formula	space group	system	functional	volume [Å³/atom]	expt.
Fe2ScOsO8	Cmmm, #65	-	r2SCAN+U	11.0	-
NbPd2P2	P-3m1, #164	-	PET-OMat-S (machine-learned potential)	16.0	-
HgBiAs	R3m, #160	-	r2SCAN+rVV10	29.4	-
SnVGe2	Pmc21, #26	-	r²SCAN	20.4	-
Sr3Cu2Fe2O5Se2	I4/mmm	-	r²SCAN	15.1	-
Hf6CN5	C2/m, #12	-0.8% uniaxial strain along [010]	GGA-PBEsol	11.4	-
Y2ZnO4	C2/m	-	r2SCANh	14.0	-
Fe4Nb18O51	C2/m	-	r²SCAN	13.6	-
YPt4In	F-43m	-	r²SCAN	18.2	-
La3Pd2Au	R-3c	-	r²SCAN	28.3	-
Rb3VTe3Se	R3m, #160	-	r2SCAN+rVV10	39.1	-
MgGaAlS3Se	Cm	-	SOGGA	22.1	-
AlTe	R3m	-	r2SCAN+rVV10	31.3	-
Hf2TaN3	Immm	-	HSE03+SOC	11.2	-
CsHgBr3	C2/c, #15	-	r2SCAN+rVV10	36.0	CsHgBr3 (P32): volume = 37.04 Å³/atom (296 K, diffraction)
NaBiMgBr6	P-31c, #163	-	r2SCAN+rVV10	30.4	-